Computed values

Within r²SCAN, Mg5RhAu6 (Immm, orthorhombic) is found to have a rigidity modulus of 25.1 GPa, an elastic modulus of 69.9 GPa, a lateral contraction ratio ν of 0.39, a ρ_calc of 11.5 g/cm3, a bulk modulus B of 107 GPa and an elastic anisotropy (universal index) of 12.
Sr2AgCuSe2F2 (P-4m2, tetragonal) was studied in r²SCAN, where its distance to the convex hull equals 29 meV/atom, its cohesive energy of the solid equals 4.38 eV per atom and its ρ_calc equals 5.86 g/cm3.
Pt(100) deposited on MnO(100) was studied in r2SCAN+rVV10, where its minimum interfacial distance equals 2.54 angstrom and its dipole potential step across the interface equals 2.59 eV.
Measurements on Ba2SmInTe5 (Cmc21) find a volume of 35.76 Å³/atom (153 K, diffraction). Ba2SmInTe5 (Cmc2_1, orthorhombic) was studied in r2SCANh, where its volume per atom equals 38 Å^3/atom.
YTi2Ir3 (P4/mmm, tetragonal) was studied in r²SCAN, where its unscreened plasma frequency equals 2.42 eV, its rms Fermi velocity ⟨v_F²⟩^(1/2) equals 4.04 ×10⁵ m/s, its figure of merit ρ0λ equals 38.2 ×10⁻¹⁶ Ω m², its ωp,min equals 1.89 eV, its max. plasma freq. equals 2.64 eV and its best-axis ρλ equals 34.1 ×10⁻¹⁶ Ω m².
Within r2SCAN with HSE06 band edges, Co on Bi's site in Ag3BiO3 (I41) (site 8b at 0.1 0.78 0.63) (remark: further charges may be stable) is found to have a (+/0) charge transition level above the VBM of 0.34 eV, a (+/0) charge transition level below the CBM of 2.27 eV, a (0/-) charge transition level above the VBM of 1.38 eV, a (0/-) charge transition level below the CBM of 1.23 eV, a (-/3-) charge transition level above the VBM of 2.48 eV and a (-/3-) charge transition level below the CBM of 0.14 eV.
Within r2SCAN+rVV10, TiMoBi (Cmcm, orthorhombic) is found to have a product of resistivity and electron mean free path along the least favourable axis of 186 ×10⁻¹⁶ Ω m² and a current spin polarization of -18 %.
a Cu3Au(111) coating on TiO2(001) (anatase type) was studied in r2SCAN+rVV10 (remark: this method failed a lab check: a work of adhesion's change between two substrates), where its work of separation W_sep equals 0.98 J/m2, its work of adhesion (capped at twice the metal surface energy) equals 0.98 J/m2 and its equilibrium wetting angle θeq equals 113 deg.
Fluorine substituting for oxygen in SrZnSn(PO4)2 (P-1, triclinic) (2i position, fractional coordinates 0.17, 0.49, 0.39) was studied in r2SCAN with HSE06 band edges, where its (+/0) charge transition level above the VBM equals 2.93 eV, its (+/0) charge transition level below the CBM equals 1.59 eV, its (0/-) charge transition level above the VBM equals 2.99 eV and its (0/-) charge transition level below the CBM equals 1.53 eV.
Within r²SCAN, γ′-Ni4N(111) surface (half a plane of N termination above 4 Ni) is found to have an out-of-plane displacement of outer nitrogen atoms (positive away from the slab centre) of -0.33 angstrom.
Sc4Sn (Imma, orthorhombic) was studied in r²SCAN, where its enthalpy of formation equals -0.3 eV per atom.
Sc2VNi9 (P4/mmm) was studied in r²SCAN, where its reflectance (λ = 450 nm) equals 63 %, its reflectance (λ = 550 nm) equals 67 %, its reflectance (λ = 633 nm) equals 61 % and its reflectance (λ = 650 nm) equals 60 %.
Within r2SCAN+U, Tl2PuI2Br4 (C2/m, monoclinic) is found to have a distance to the convex hull of 67 meV/atom and a ρ_calc of 5.85 g/cm3.
Within r²SCAN, K3PH6 (Cmc21) is found to have an enthalpy of formation of -0.2 eV per atom.
Sc6CuSn2 (P-62m, hexagonal) was studied in r²SCAN, where its magnetic moment on the copper atom equals 0.05 Bohr magnetons and its magnetic moment on the tin atom equals -0.05 Bohr magnetons.
Within r²SCAN, Zn3(AsO4)2 (P2_1/c, monoclinic) (remark: without LO-TO splitting) is found to have a highest-frequency Γ mode without LO–TO splitting of 904 cm⁻¹.